Calculated properties

rev-vdW-DF2 gives CeSnO4 (P4/mmm) (-1.5% isotropic strain within the (001) plane) a wavenumber of the lowest-lying optical phonon at the Brillouin zone centre (negative if imaginary) of -237.6 cm⁻¹.
SCAN gives Hg4SSeTe2 (I-42m) (+2.4% axial strain in the [110] direction) a calculated band gap of 0.00 eV.
r2SCAN+U predicts that Sr2Mn(PO4)(P2O7) (P21/c) has an EFG tensor eigenvalue Vzz for Mn of -2.74 ×10²¹ V/m², an asymmetry parameter of the electric field gradient at Mn of 0.16, a magnitude of the Mn quadrupole coupling constant of 21.9 MHz and a highest-frequency Mn NQR line of 6.52 MHz.
r2SCAN predicts that Pt5Cu2Al (Pbam) has an absorption cross section per unit volume of a small sphere in water from 400 to 700 nm of 16 μm²/μm³ and an absorption cross section per unit volume of a small sphere in water from 700 to 1350 nm of 3.2 μm²/μm³.
r2SCAN predicts that LaZr2Pd9 (P4/mmm) (remark: metallic, and in good metals electrons carry most of the heat) has a κe (Wiedemann–Franz, 300 K) of 110 W/m-K, a Pugh's ductility index (B/G) of 2.20, a longitudinal wave speed cL of 4.89 km/s, a transverse wave speed cT of 2.60 km/s, an average sound velocity of 2.91 km/s, a θ_Debye of 338 K and a minimal lattice thermal conductivity (k_min) of 0.86 W/m-K.
Experimentally, Cu4O3 (I41/amd) has an ordered moment of 0.46 μB (single crystal, for Cu, single-crystal neutron diffraction). vdW-DF-cx gives paramelaconite (Cu4O3) a site-resolved spin magnetic moment of Cu of 0.39 μB.
r2SCAN+rVV10 gives P-31m Ta2N (10-10) grown on R-3m KYS2 (10-14) a d_min (film–substrate) of 2.32 Å and an interfacial dipole energy of 1.44 eV.
In the lab, Pb5S2I6 (C2/m) shows a band gap of 1.73 eV (diffuse reflectance). B3LYP gives Pb5S2I6 (C2/m) (remark: it relaxed far from the starting structure) a calculated band gap of 2.98 eV.
r2SCAN predicts that Rb4Ge3B6O17 (Cc) has a mh* (4° from a*) of 50 m0.
HSEsol gives a substitutional Si impurity at the Sn site in thoreaulite (Ta2SnO6) (site fraction 1/4) a calculated widest DOS gap near the Fermi level EF of 1.972 eV and a calculated HOMO-LUMO gap of 1.972 eV.
r2SCAN+U gives K3Ce2EuO6 (C2/m) a shortest Ce–O bond length of 2.38 Å, a shortest Eu–O bond length of 2.44 Å and a shortest K–O bond length of 2.80 Å.
HSE06 gives a substitutional Cl impurity at the O site in amorphous O-Ti (33.3 at.% Ti, balance O) (remark: this method missed its lab check; a learned potential made the glass) a standard deviation of the vertical 0 → +1 trap level above the valence band edge, taken over sites of 0.09 eV.